## Fe<sub>2</sub>Bi<sub>2</sub>O<sub>5</sub> [No. 147]
r²SCAN+U+rVV10 results
ρ: 8.04 g cm⁻³
formation energy ΔE<sub>cp</sub> relative to the most competing phases: 93 meV/atom
total density of states (TDOS) at E<sub>F</sub>: 0.05 per eV per atom

## Bi<sub>2</sub>Cd<sub>4</sub>O [No. 139]
HSE06 results
calculated bandgap: 0.00 eV

## La3Rh2In3 [P-62m]
vdW-DF3-opt1 results
formation energy from the elements: -0.65 eV/atom

## Hg<sub>6</sub>Mg<sub>2</sub>Sr [No. 71], +2.4% equibiaxial strain in (001)
r2SCAN results
near-Fermi-level density of states (DOS, window half-width ≈ 0.2 eV): 0.327 states/eV per atom
average in-plane stress (tensile positive): 1.116 GPa

## TlGe3SbTe5 [R3m]
r²SCAN+rVV10 results
ρ: 6.69 g cm⁻³
formation energy ΔE<sub>cp</sub> relative to the most competing phases: 26 meV/atom
atomization energy per atom: 3.10 eV/atom

## Hf4ZnGe [P4/mcc]
r2SCAN results
absorption cross section per particle volume (C<sub>abs</sub>/V) for a small sphere immersed in water, 400 to 700 nm: 16 μm²/μm³
absorption cross section per particle volume (C<sub>abs</sub>/V) for a small sphere immersed in water, 700 to 1350 nm: 6.2 μm²/μm³

## BeZrGe [No. 194]
r2SCAN results
average volume per atom: 15.1 A^3/atom

## Mo<sub>5</sub>FeY<sub>18</sub>O<sub>36</sub> [No. 147]
r²SCAN+U results
shear modulus of elasticity: 61 GPa
Young's modulus (Y): 163 GPa

## FeTi<sub>4</sub>N<sub>2</sub> [No. 63]
r2SCAN results
bulk elastic modulus: 224 GPa

## baddeleyite-type TiO<sub>2</sub>
r2SCAN results
formation energy relative to the convex hull: 41 meV/atom
atomization energy per atom: 6.74 eV/atom
ρ: 4.57 g cm⁻³
experimental value: density 4.72 g/cm³ (akaogiite); TiO2 (phase not stated): cohesive energy 1913 kJ/mol, or 6.609 eV per atom (enthalpy of atomisation at 298.15 K)

## La3YS6 [P3m1], -1% biaxial strain in the (11-20) plane
PBEsol results
lowest zone-centre optic mode frequency (negative when imaginary): 59.45 cm⁻¹
orientationally averaged electronic relative permittivity ε<sub>r</sub>,∞: 7.482
orientationally averaged refractive index in the long-wavelength limit: 2.735

## AmPuBa<sub>2</sub>O<sub>6</sub> [No. 225]
r²SCAN shifted to the HSE06 gap results
long-wavelength refractive index: 2.13
high-frequency dielectric constant: 4.55
refractive index n (λ = 589 nm): 2.25
direct absorption edge (α = 1 μm⁻¹): 2.76 eV
calculated excess of the optical onset over the energy gap: 0.24 eV
direct absorption edge (α = 10 μm⁻¹): 2.81 eV

## TiSiO<sub>4</sub> [No. 216]
r2SCAN results
strongest IR peak position: 932 cm⁻¹
intensity of the strongest IR band: 7245 km/mol
infrared intensity sum: 8362 km/mol
highest polar LO phonon frequency: 1138 cm⁻¹

## Rh<sub>2</sub>La<sub>2</sub>Sb [No. 71]
r2SCAN results
La 5d contribution to N(E<sub>F</sub>) in states per eV per La atom: 0.44
La 4f contribution to N(E<sub>F</sub>) in states per eV per La atom: 0.054
Rh 4d contribution to N(E<sub>F</sub>) in states per eV per Rh atom: 0.34
Sb 5s contribution to N(E<sub>F</sub>) in states per eV per Sb atom: 0.022
Sb 5p contribution to N(E<sub>F</sub>) in states per eV per Sb atom: 0.29

## amorphous SiC<sub>1.857</sub> (2.189 g/cm3)
r²SCAN+rVV10 results
remark: a learned potential made the glass
Young's modulus (Y): 165.415 GPa
average bond length d<sub>avg</sub>: 1.799 Å
energy of formation from the elements: 0.498 eV/atom
hydrostatic pressure P: -2.455 GPa

## Zn<sub>15</sub>MnGe<sub>16</sub>As<sub>24</sub>P<sub>8</sub> [No. 1]
HSEsol results
calculated bandgap: 1.32 eV

## CmH<sub>2</sub>I [No. 166]
r²SCAN+rVV10 results
calculated energy gap including spin-orbit interaction: 1.82 eV

## Ga<sub>2</sub>Ni<sub>3</sub>Mg [No. 191]
r2SCAN results
plasma energy ħω_p: 5.26 eV
root-mean-square Fermi velocity: 7.03 ×10⁵ m/s
figure of merit ρ<sub>0λ</sub>: 13.6 ×10⁻¹⁶ Ω m²
lowest Drude plasma frequency: 3.17 eV
largest principal plasma frequency: 7.94 eV
ρ<sub>0λ</sub> along the best axis: 6.46 ×10⁻¹⁶ Ω m²

## In<sub>2</sub>MnMgBr<sub>6</sub> [No. 2]
r²SCAN+U+rVV10 shifted to the HSE06 gap results
direct absorption edge (α = 1 μm⁻¹): 3.71 eV
calculated excess of the optical onset over the energy gap: 0.11 eV
direct absorption edge (α = 10 μm⁻¹): 4.23 eV
optical absorption coefficient for vertical transitions at a wavelength of 589 nm: 0.00 per μm
η<sub>max</sub> of an ideal 0.5 μm thick solar cell (direct transitions only): 0.5 %

## ZrGeTeSe<sub>3</sub> [No. 36]
r²SCAN+rVV10 shifted to the HSE06 gap results
long-wavelength refractive index: 3.29
high-frequency dielectric constant: 10.8
refractive index n (λ = 589 nm): 3.57
Δn(λ → ∞): 0.258
birefringence (λ = 589 nm): 0.245
direct absorption edge (α = 1 μm⁻¹): 1.21 eV

## NH<sub>4</sub>RbBr<sub>2</sub> [No. 141]
r2SCAN results
electron density-of-states effective mass: 0.39 m0
CB effective density of states at 300 K: 6.2e+18 cm⁻³
energy separation between the two lowest conduction bands: 1.70 eV
hole eff. mass: 3.6 m0
hole DOS mass m<sub>dh</sub>: 7.1 m0
valence-band effective DOS at 300 K: 4.7e+20 cm⁻³

## Pt<sub>12</sub>Y<sub>2</sub>Si<sub>7</sub> [No. 147]
r2SCAN results
shortest Pt–Si distance: 2.37 Å
shortest Y–Pt distance: 3.07 Å

## NaRhF6 [C2/m, #12]
r2SCAN results
formation energy relative to the convex hull: 6 meV/atom
atomization energy per atom: 3.47 eV/atom
ρ: 3.19 g cm⁻³

## Nd(IO3)3 [P21/c], S on O's site, site 4e at 0.33 0.59 0.88
DD-RSH-CAM results
remark: 4f levels left out
E(4+/3+) - E<sub>VBM</sub>: 2.14 eV
E<sub>CBM</sub> - E(4+/3+): 4.17 eV
E(3+/0) - E<sub>VBM</sub>: 2.41 eV
E<sub>CBM</sub> - E(3+/0): 3.90 eV

## Ta<sub>4</sub>CaO<sub>8</sub> [No. 8]
r2SCAN results
Ca 3d contribution to N(E<sub>F</sub>) in states per eV per Ca atom: 0.043
Ta 5d contribution to N(E<sub>F</sub>) in states per eV per Ta atom: 0.27
O 2p contribution to N(E<sub>F</sub>) in states per eV per O atom: 0.032

## YMo2SbO9 [C2/c], F on O's site, site 8f at 0.08 0.01 0.9
r²SCAN with HSE06 band edges results
number of unpaired electrons (q = +1): 0.00
number of unpaired electrons (q = 0): 1
number of unpaired electrons (q = -1): 0.00

## Ga<sub>16</sub>PdSr<sub>7</sub>Te<sub>16</sub>Se<sub>16</sub> [No. 5]
HSEsol results
ρ: 5.25 g cm⁻³
formation energy ΔE<sub>cp</sub> relative to the most competing phases: 43 meV/atom

## Pd<sub>2</sub>NiF<sub>9</sub> [No. 150]
r²SCAN+U shifted to the HSE06 gap results
direct absorption edge (α = 10 μm⁻¹): 0.92 eV
η<sub>max</sub> of an ideal 0.5 μm thick solar cell (direct transitions only): 23.8 %

## GaMg<sub>14</sub>Sb [No. 187]
r2SCAN results
absorption cross section per particle volume (C<sub>abs</sub>/V) for a small sphere immersed in water, 400 to 700 nm: 6.3 μm²/μm³
absorption cross section per particle volume (C<sub>abs</sub>/V) for a small sphere immersed in water, 700 to 1350 nm: 1.7 μm²/μm³

## L12 Pt<sub>3</sub>Cr [No. 221]
r2SCAN results
near-Fermi-level density of states (DOS, window half-width ≈ 0.4 eV): 1.105 states/eV per atom
spin polarisation near the Fermi level: 49.58 %
maximum site-projected spin moment: 3.140 μB
experimental value: ordered moment 2.88 μB (for Cr, polarized neutron diffraction)

## Fm-3m SrS (100)/R-3m KNdS<sub>2</sub> (10-14) heterojunction
r²SCAN+rVV10 with HSE06 band edges results
remark: 4f levels left out
VBO (film relative to the substrate): 8.2e-06 eV
CBO (film relative to the substrate): 0.344 eV

## Ga<sub>3</sub>Zr<sub>5</sub>Sc [No. 193]
r2SCAN results
relative change in magnetic moment per unit volumetric strain, (dM/M)/(dV/V): 1.06
incompressibility K: 106 GPa